First-principles data

Task: estimate the DFT (PBEsol) result for Bi<sub>2</sub>O<sub>2</sub>Se (bismuth oxyselenide) [No. 139] ((001) biaxial strain, ε = +1.5%).
Answer: V/N 18.6 Å^3/atom
In the lab, unstrained Bi2O2Se (I4/mmm) shows a volume of 18.49 Å³/atom (diffraction).

Q: What does r2SCAN meta-GGA give for TiMnSb<sub>2</sub> [No. 164]?
A: The V/N is 21.8 Å^3/atom.

Task: estimate the PET-MAD-S 1.6 (machine-learned potential) result for NbSiC [No. 129].
Answer: V/N 12.0 Å^3/atom

Q: What does r2SCAN meta-GGA give for PaZr [No. 62]?
A: The V/N is 23.9 Å^3/atom.

Task: estimate the DFT (PBEsol) result for MgZnTe2 [P63mc].
Answer: V/N 30.6 Å^3/atom

Q: What does rev-vdW-DF2 give for C (carbon) [No. 166]?
A: The V/N is 9.0 Å^3/atom.
As measured, C (Fd-3m) has a volume of 5.67 Å³/atom (293 K, diffraction).

Q: What does r2SCAN+rVV10 give for YbAu<sub>2</sub> [No. 74]?
A: The V/N is 21.2 Å^3/atom.
When YbAu2 (I4/mmm) is measured, the volume is 19.54 Å³/atom (diffraction).

Task: estimate the r2SCAN+U result for Mn9O8F2 [C2].
Answer: V/N 13.0 Å^3/atom

Task: estimate the r2SCAN meta-GGA result for Sr<sub>2</sub>GaHf<sub>2</sub>N<sub>5</sub> [No. 156].
Answer: V/N 13.8 Å^3/atom

Task: estimate the r2SCAN meta-GGA result for Zr<sub>2</sub>HS<sub>3</sub>Cl<sub>3</sub> [No. 8].
Answer: V/N 25.3 Å^3/atom

Q: What does r2SCAN meta-GGA give for Th2IrReI2 [R3m]?
A: The V/N is 32.7 Å^3/atom.

Q: What does DFT (PBE) give for K2HfSe3 [Cmc21]?
A: The V/N is 33.4 Å^3/atom.

Q: What does PET-OMAD-S (machine-learned potential) give for HfZrSi2O8 [I-4m2]?
A: The V/N is 10.8 Å^3/atom.

Q: What does DFT (PBEsol) give for ordered Cd<sub>0.5</sub>Zn<sub>0.5</sub>Se [No. 115]?
A: The V/N is 25.2 Å^3/atom.

Q: What does rSCAN give for Ge3Si [P3m1] (-3% biaxial strain in the (0001) plane)?
A: The V/N is 21.0 Å^3/atom.

Task: estimate the r2SCAN meta-GGA result for Na<sub>5</sub>Li<sub>3</sub>Nb<sub>8</sub>O<sub>24</sub> [No. 148].
Answer: V/N 12.2 Å^3/atom

Q: What does r2SCAN+rVV10 give for Cs<sub>3</sub>Cu<sub>5</sub>O<sub>4</sub> [No. 12]?
A: The V/N is 22.8 Å^3/atom.
Measurements on Cs3Cu5O4 (P21/c) find a volume of 23.04 Å³/atom (diffraction).

Task: estimate the r2SCAN+rVV10 result for Rb2CdI4 [Fd-3m].
Answer: V/N 48.3 Å^3/atom

Q: What does DFT (PBE) give for Cs<sub>4</sub>TlIBr<sub>4</sub> [No. 2]?
A: The V/N is 49.8 Å^3/atom.

Q: What does DFT (PBE) give for Sr6Sn2NF [Fm-3m]?
A: The V/N is 28.9 Å^3/atom.

Task: estimate the TPSS result for zinc-blende ZnSe [No. 216].
Answer: V/N 23.0 Å^3/atom
Experiment gives ZnSe (F-43m) a volume of 22.76 Å³/atom (diffraction).

Task: estimate the r2SCAN meta-GGA result for HfTa<sub>8</sub> [No. 139].
Answer: V/N 18.5 Å^3/atom

Task: estimate the r2SCAN meta-GGA result for Co(OH)2 [Fdd2].
Answer: V/N 9.4 Å^3/atom

Q: What does rev-vdW-DF2 give for WI<sub>5</sub>Br [No. 12]?
A: The V/N is 34.9 Å^3/atom.